DFT-r2SCAN gives BiGd₆O₁₂ (space group R3̄) a log moment slope with log volume of 0.07 and a hydrostatic bulk modulus of 147 GPa.
DFT-r2SCAN predicts that GaZn₂La₆ (space group Fmmm) has a log moment slope with log volume of 0.48 and a hydrostatic bulk modulus of 36.6 GPa.
DFT-r2SCAN gives Pd₆FeV₂ (space group Fmmm) a log moment slope with log volume of 0.90 and a hydrostatic bulk modulus of 172 GPa.
DFT-r2SCAN gives CoMnY₂Si₂ (space group P4̄m2) a log moment slope with log volume of 1.23 and a hydrostatic bulk modulus of 88.6 GPa.
DFT-r2SCAN gives FeMn₂Sr₈N₈ (space group C2/m) a log moment slope with log volume of 0.36 and a hydrostatic bulk modulus of 64.5 GPa.
r2SCAN+rVV10 predicts that RhBaSi (space group P4/nmm) has a log moment slope with log volume of -2.12 and a hydrostatic bulk modulus of 27.1 GPa.
DFT-r2SCAN predicts that Fe₅Ti₃P₄ (space group Pm) has a log moment slope with log volume of 3.21 and a hydrostatic bulk modulus of 170 GPa.
DFT-r2SCAN gives Ni₇VAs₂ (space group I4/mmm) a log moment slope with log volume of 2.23 and a hydrostatic bulk modulus of 185 GPa.
DFT-r2SCAN predicts that Ni₈Co (space group I4/mmm) has a log moment slope with log volume of 0.44 and a hydrostatic bulk modulus of 224 GPa.
r2SCAN+rVV10 predicts that BaNi (space group P63/mmc) has a log moment slope with log volume of 1.24 and a hydrostatic bulk modulus of 20.9 GPa.
r2SCAN+U gives MoLa₃O₇ (space group P2₁2₁2₁) a log moment slope with log volume of 0.27 and a hydrostatic bulk modulus of 111 GPa.
DFT-r2SCAN predicts that Ir₂CoV (space group P4/mmm) has a log moment slope with log volume of 4.28 and a hydrostatic bulk modulus of 277 GPa.
DFT-r2SCAN predicts that CoFeZr₄ (space group I422) has a log moment slope with log volume of 3.78 and a hydrostatic bulk modulus of 110 GPa.
DFT-r2SCAN predicts that MnRuSi2 (space group P4/mmm) has a log moment slope with log volume of 4.04 and a hydrostatic bulk modulus of 257 GPa.
DFT-r2SCAN predicts that CuPd₅Mn₂ (space group I4/mmm) has a log moment slope with log volume of 0.14 and a hydrostatic bulk modulus of 161 GPa.
DFT-r2SCAN gives CrTbB₄ (space group Pbam) (remark: 4f moments left out) a log moment slope with log volume of 2.07 and a hydrostatic bulk modulus of 203 GPa.
DFT-r2SCAN predicts that VSnSe₂ (space group P6̄m2) has a log moment slope with log volume of 2.28 and a hydrostatic bulk modulus of 52.4 GPa.
DFT-r2SCAN predicts that AlNi₆Ge (space group P4/mmm) has a log moment slope with log volume of 1.30 and a hydrostatic bulk modulus of 208 GPa.
DFT-r2SCAN gives Ti5TaAl2 (space group Pbam) a log moment slope with log volume of 14.5 and a hydrostatic bulk modulus of 122 GPa.
DFT-r2SCAN predicts that FeV₅ (space group Cmmm) has a log moment slope with log volume of 13.0 and a hydrostatic bulk modulus of 152 GPa.
DFT-r2SCAN gives AgCaSr₂ (space group Cmcm) a log moment slope with log volume of -2.16 and a hydrostatic bulk modulus of 18.4 GPa.
r2SCAN+U predicts that Co₄Tb₂Ba₂O₁₁ (space group P2) (remark: 4f moments left out) has a log moment slope with log volume of 0.45 and a hydrostatic bulk modulus of 151 GPa.
DFT-r2SCAN predicts that Ga₂Rh₄NiFe (space group P4/mmm) has a log moment slope with log volume of 0.50 and a hydrostatic bulk modulus of 219 GPa.
DFT-r2SCAN gives NiAgS₂ (space group R3̄m) a log moment slope with log volume of 0.88 and a hydrostatic bulk modulus of 78.4 GPa.
r2SCAN+U predicts that double perovskite Sr2NiTeO6 (space group C2/m) has a log moment slope with log volume of 0.02 and a hydrostatic bulk modulus of 143 GPa.
DFT-r2SCAN predicts that Sc6O (space group P-31m) has a log moment slope with log volume of -0.32 and a hydrostatic bulk modulus of 72.6 GPa.
r2SCAN+U gives NiIr2O6 (space group P42/mnm) a log moment slope with log volume of 2.11 and a hydrostatic bulk modulus of 235 GPa.
DFT-r2SCAN predicts that Ga₃Ba₄Si (space group Pmm2) has a log moment slope with log volume of 0.79 and a hydrostatic bulk modulus of 23.7 GPa.
When Fe4LuGe2 (P42/mnm) is measured, the bulk modulus is 160 GPa (ZrFe4Si2-type, high-pressure powder x-ray diffraction). DFT-r2SCAN predicts that Fe₄LuGe₂ (space group P4₂/mnm) has a log moment slope with log volume of 0.72 and a hydrostatic bulk modulus of 124 GPa.
DFT-r2SCAN predicts that Zr3Fe2Pd2As4 (space group Pm) has a log moment slope with log volume of 1.22 and a hydrostatic bulk modulus of 121 GPa.
DFT-r2SCAN predicts that MnNdSi (space group P4/nmm) (remark: 4f moments left out) has a log moment slope with log volume of 0.56 and a hydrostatic bulk modulus of 74.9 GPa.
DFT-r2SCAN gives Sr₄Ba (space group R3̄m) a log moment slope with log volume of 0.36 and a hydrostatic bulk modulus of 11.2 GPa.